{"compound": "tetragonal PaAsSe", "space_group": "No. 129", "method": "r²SCAN+rVV10", "theoretical band gap [eV]": 0.00}
{"compound": "rock salt PbTe", "measured": "band gap = 0.19 eV (rock salt, 4 K, earlier experiment)", "method": "LDA", "theoretical band gap [eV]": 0.53}